Formula  Symmetry  Method  Static k value  experimental value
SrGaTlS4  P4/nbm  PBEsol  15.3  -
ordered Sr₀.₅Ca₂.₅WO₆  R3  HSE06  17.3  -
Ba₂GeAs₂  P2₁/c  r2SCAN  17.2  -
ordered PbZr₀.₂Ti₀.₈O₃  Cmm2  r2SCAN  58.3  PbZr0.2Ti0.8O3 (alloy, P4mm): static permittivity = 75 (film, 100 nm, 293 K, out-of-plane capacitance at 10 kHz)